First-principles data

Within r²SCAN, LaIrAuGa2 [#129] is found to have an E above hull of 27 meV atom⁻¹, a cohesive energy (E_coh) of 4.80 eV atom⁻¹, a DOS(EF) of 0.64 per eV per atom, an unenhanced Sommerfeld coefficient γ of 7.60 mJ/(mol K²), a density ρ of 11.12 g/cm3 and a ΔEf with SOC of -0.773 eV atom⁻¹.
SrGaSn [P63/mmc] was studied in r²SCAN, where its vibrational entropy at 50 K equals 19.5 J/(mol K), its vibrational entropy at 100 K equals 52.5 J/(mol K), its vibrational entropy at 200 K equals 97.5 J/(mol K), its vibrational entropy at 298 K equals 126.3 J/(mol K), its vibrational entropy at 600 K equals 177.6 J/(mol K) and its vibrational entropy at 1000 K equals 215.7 J/(mol K).
Within r²SCAN, Hf3ZrCo4 [R-3m] is found to have an E above hull of 2 meV atom⁻¹, a cohesive energy (E_coh) of 5.85 eV atom⁻¹, a DOS(EF) of 0.40 per eV per atom, an unenhanced Sommerfeld coefficient γ of 7.52 mJ/(mol K²), a density ρ of 11.14 g/cm3 and a ΔEf with SOC of -0.395 eV atom⁻¹.
TaTiW [#74] was studied in PBEsol+DMFT, where its electronic specific heat coefficient Cel/T equals 8.865 mJ/(mol K²).
Within r²SCAN, half-Heusler TiNiSb is found to have a vibrational entropy at 50 K of 7.8 J/(mol K), a vibrational entropy at 100 K of 30.6 J/(mol K), a vibrational entropy at 200 K of 70.5 J/(mol K), a vibrational entropy at 298 K of 97.5 J/(mol K), a vibrational entropy at 600 K of 148.2 J/(mol K) and a vibrational entropy at 1000 K of 186.0 J/(mol K).
Mg9In2Sn [#123] was studied in r²SCAN, where its E above hull equals 22 meV atom⁻¹, its cohesive energy (E_coh) equals 2.07 eV atom⁻¹, its DOS(EF) equals 0.39 per eV per atom, its unenhanced Sommerfeld coefficient γ equals 11.0 mJ/(mol K²), its density ρ equals 3.53 g/cm3 and its ΔEf with SOC equals -0.119 eV atom⁻¹.
NaRe2O2Cl6 [#71] was studied in r²SCAN+rVV10, where its E above hull equals 3 meV atom⁻¹, its cohesive energy (E_coh) equals 4.15 eV atom⁻¹, its DOS(EF) equals 0.20 per eV per atom, its unenhanced Sommerfeld coefficient γ equals 5.2 mJ/(mol K²), its density ρ equals 4.90 g/cm3 and its ΔEf with SOC equals -1.353 eV atom⁻¹.
Within r²SCAN, V3W2Ru [#123] is found to have an E above hull of 36 meV atom⁻¹, a cohesive energy (E_coh) of 6.25 eV atom⁻¹, a DOS(EF) of 0.53 per eV per atom, an unenhanced Sommerfeld coefficient γ of 7.44 mJ/(mol K²), a density ρ of 12.21 g/cm3 and a ΔEf with SOC of -0.201 eV atom⁻¹.
Within r²SCAN, Y4GeAs2Se [#10] is found to have an E above hull of 12 meV atom⁻¹, a cohesive energy (E_coh) of 5.30 eV atom⁻¹, a DOS(EF) of 0.12 per eV per atom, an unenhanced Sommerfeld coefficient γ of 2.24 mJ/(mol K²) and a density ρ of 5.50 g/cm3.
Within r²SCAN, Cr3NiB6 [Amm2] is found to have an E above hull of 22 meV atom⁻¹, a cohesive energy (E_coh) of 5.55 eV atom⁻¹, a DOS(EF) of 0.40 per eV per atom, an unenhanced Sommerfeld coefficient γ of 9.3 mJ/(mol K²) and a density ρ of 5.84 g/cm3.
CaTi3Bi4 [#69] was studied in r²SCAN, where its E above hull equals 0.0 meV atom⁻¹, its cohesive energy (E_coh) equals 3.62 eV atom⁻¹, its DOS(EF) equals 0.34 per eV per atom, its unenhanced Sommerfeld coefficient γ equals 6.40 mJ/(mol K²), its density ρ equals 8.68 g/cm3 and its ΔEf with SOC equals -0.426 eV atom⁻¹.
Within r²SCAN, WCo2RuP4 [#187] is found to have an E above hull of 73 meV atom⁻¹, a cohesive energy (E_coh) of 5.13 eV atom⁻¹, a DOS(EF) of 0.40 per eV per atom, an unenhanced Sommerfeld coefficient γ of 7.44 mJ/(mol K²), a density ρ of 8.45 g/cm3 and a ΔEf with SOC of -0.460 eV atom⁻¹.
YGeF7 [#14] was studied in r²SCAN, where its vibrational entropy at 50 K equals 12.6 J/(mol K), its vibrational entropy at 100 K equals 49.5 J/(mol K), its vibrational entropy at 200 K equals 130.5 J/(mol K), its vibrational entropy at 298 K equals 197.1 J/(mol K), its vibrational entropy at 600 K equals 335.7 J/(mol K) and its vibrational entropy at 1000 K equals 446.4 J/(mol K).
Within r²SCAN, Mg5Ga2Al [#194] is found to have an E above hull of 83 meV atom⁻¹, a cohesive energy (E_coh) of 2.27 eV atom⁻¹, a DOS(EF) of 0.27 per eV per atom, an unenhanced Sommerfeld coefficient γ of 5.04 mJ/(mol K²) and a density ρ of 2.84 g/cm3.
Mg2CoNi2Zn5 [P4/mbm] was studied in r²SCAN, where its E above hull equals 85 meV atom⁻¹, its cohesive energy (E_coh) equals 2.61 eV atom⁻¹, its DOS(EF) equals 0.31 per eV per atom, its unenhanced Sommerfeld coefficient γ equals 7.4 mJ/(mol K²) and its density ρ equals 6.53 g/cm3.
Within r²SCAN, Cr2Fe5 [#139] is found to have an E above hull of 78 meV atom⁻¹, a cohesive energy (E_coh) of 4.25 eV atom⁻¹, a DOS(EF) of 0.58 per eV per atom, an unenhanced Sommerfeld coefficient γ of 9.52 mJ/(mol K²) and a density ρ of 7.53 g/cm3.
K2EuTa2O7 [#139] was studied in r²SCAN, where its E above hull equals 0.0 meV atom⁻¹, its cohesive energy (E_coh) equals 6.30 eV atom⁻¹, its DOS(EF) equals 0.21 per eV per atom, its unenhanced Sommerfeld coefficient γ equals 5.9 mJ/(mol K²), its density ρ equals 6.80 g/cm3 and its ΔEf with SOC equals -2.995 eV atom⁻¹.
Within r²SCAN+rVV10, C12H8MnN10 [P-1] is found to have a vibrational entropy at 50 K of 68 J/(mol K), a vibrational entropy at 100 K of 167 J/(mol K), a vibrational entropy at 200 K of 322 J/(mol K), a vibrational entropy at 298 K of 450 J/(mol K), a vibrational entropy at 600 K of 753 J/(mol K) and a vibrational entropy at 1000 K of 1051 J/(mol K).
HfTaNb [#74] was studied in PBEsol+DMFT, where its electronic specific heat coefficient Cel/T equals 14.490 mJ/(mol K²).
alpha-Sr2CrO4 [I4/mmm] was studied in PBEsol+DMFT, where its electronic specific heat coefficient Cel/T equals 45.605 mJ/(mol K²).
Within r²SCAN, PaZrCo2 [#38] is found to have an E above hull of 1 meV atom⁻¹, a cohesive energy (E_coh) of 5.64 eV atom⁻¹, a DOS(EF) of 0.73 per eV per atom, an unenhanced Sommerfeld coefficient γ of 6.92 mJ/(mol K²), a density ρ of 10.67 g/cm3 and a ΔEf with SOC of -0.296 eV atom⁻¹.
Experiment gives ZnP2 (P43212) a bulk modulus of 62.91 GPa (listed as experimental). Experiment gives ZnP2 (phase not stated) a heat capacity of 73.2 J/(mol K) (298 K). Within first-order quasi-harmonic phonons in HSE06 (with r²SCAN's k-mesh correction), alpha-ZnP2 [P43212] is found to have a mean linear thermal expansivity αV/3 at room temperature from HSE06 of 6.9 ×10⁻⁶ K⁻¹, a mean αL (HSE06, 300–1000 K) of 7.8 ×10⁻⁶ K⁻¹, an average Grüneisen parameter at room temperature (HSE06) of 0.85, a (∂P/∂T)_V at room temperature (HSE06) of 1.50 MPa/K, a KR (300 K, HSE06) of 71.9 GPa and a constant-pressure heat capacity Cp at room temperature (HSE06) of 64.2 J/(mol K).
Within r²SCAN+U, CrP3O9 [#14] is found to have a vibrational entropy at 50 K of 13 J/(mol K), a vibrational entropy at 100 K of 43 J/(mol K), a vibrational entropy at 200 K of 117 J/(mol K), a vibrational entropy at 298 K of 185 J/(mol K), a vibrational entropy at 600 K of 351 J/(mol K) and a vibrational entropy at 1000 K of 498 J/(mol K).
Within r²SCAN, Li3CmAs2 [P-3m1] is found to have an E above hull of 0.0 meV atom⁻¹, a cohesive energy (E_coh) of 3.47 eV atom⁻¹, a DOS(EF) of 0.011 per eV per atom, an unenhanced Sommerfeld coefficient γ of 0.04 ×10⁻⁴ k_B/K per atom, a density ρ of 6.41 g/cm3 and a net magnetisation of 7 μB per formula unit.
Within r²SCAN+rVV10, Ba2Pd [#160] is found to have an E above hull of 0.0 meV atom⁻¹, a cohesive energy (E_coh) of 3.38 eV atom⁻¹, a DOS(EF) of 0.43 per eV per atom, an unenhanced Sommerfeld coefficient γ of 3.06 mJ/(mol K²) and a density ρ of 4.70 g/cm3.
Ta2CuPdAl2 [#12] was studied in PBEsol+DMFT, where its electronic specific heat coefficient Cel/T equals 8.976 mJ/(mol K²).
Within PBEsol+DMFT, BaPbTaNbO6 [#216] is found to have an electronic specific heat coefficient Cel/T of 12.45 mJ/(mol K²).
Experiment gives CoGa3 (tetragonal, P42/mnm) a Sommerfeld coefficient of 2.5 mJ/(mol K²). Within r²SCAN, CoGa3 [#63] is found to have an E above hull of 77 meV atom⁻¹, a cohesive energy (E_coh) of 3.42 eV atom⁻¹, a DOS(EF) of 0.20 per eV per atom, an unenhanced Sommerfeld coefficient γ of 1.88 mJ/(mol K²) and a density ρ of 7.81 g/cm3.
ZrNbN [#129] was studied in r²SCAN, where its E above hull equals 42 meV atom⁻¹, its cohesive energy (E_coh) equals 6.90 eV atom⁻¹, its DOS(EF) equals 0.46 per eV per atom, its unenhanced Sommerfeld coefficient γ equals 3.24 mJ/(mol K²) and its density ρ equals 7.58 g/cm3.
Sc2CoAl4Ge2 [#139] was studied in r²SCAN, where its E above hull equals 0.0 meV atom⁻¹, its cohesive energy (E_coh) equals 4.50 eV atom⁻¹, its DOS(EF) equals 0.22 per eV per atom, its unenhanced Sommerfeld coefficient γ equals 4.68 mJ/(mol K²) and its density ρ equals 4.41 g/cm3.
Within PBEsol+DMFT, VTiNbS6 [#8] (-2.25% [010] uniaxial strain, lateral dimensions fixed) is found to have an electronic specific heat coefficient Cel/T of 23.265 mJ/(mol K²).
Within r²SCAN, ordered Cd0.25Zn0.75S [#215] is found to have a heat capacity Cv at 50 K of 13.2 J/(mol K), a heat capacity Cv at 100 K of 26.8 J/(mol K), a heat capacity Cv at 200 K of 40.8 J/(mol K), a heat capacity Cv at 298 K of 45.4 J/(mol K), a heat capacity Cv at 600 K of 48.6 J/(mol K) and a heat capacity Cv at 1000 K of 49.4 J/(mol K).